When ScRu (Pm-3m) is measured, the volume is 16.43 Å³/atom (diffraction). We ran PBEsol on CsCl-type ScRu and found that its cell volume per atom is 15.9 A^3/atom.
Experimentally, AgPO3 (P21/c) has a volume of 13.24 Å³/atom (293 K, diffraction). We ran r²SCAN+rVV10 on AgPO$_3$ (P2$_1$2$_1$2$_1$) and found that its cell volume per atom is 13.9 A^3/atom.
Measurements on LiAg (Pm-3m) find a volume of 15.90 Å³/atom (diffraction). When B2 LiAg is calculated with LAK, the cell volume per atom is 17.7 A^3/atom.
When NaSbTeO$_6$ (P312) is calculated with r2SCAN, the cell volume per atom is 13.4 A^3/atom.
When Cs$_4$CrSiP$_4$ (I222) is calculated with r²SCAN+rVV10, the cell volume per atom is 32.5 A^3/atom.
Experimentally, TiPdGe (P-62m) at ambient pressure has a volume of 15.52 Å³/atom (293 K, diffraction). We ran PET-OMat-S+D3(BJ) (machine-learned potential) on half-Heusler TiPdGe (at 10 GPa) and found that its cell volume per atom is 16.1 A^3/atom.
Experimentally, AgO (C2/c) has a volume of 13.33 Å³/atom (diffraction). We ran r²SCAN+rVV10 on AgO (C2/m) and found that its cell volume per atom is 12.9 A^3/atom.
We ran r2SCAN on Ti$_5$CoGa$_4$ (P4/mmm) and found that its cell volume per atom is 15.0 A^3/atom.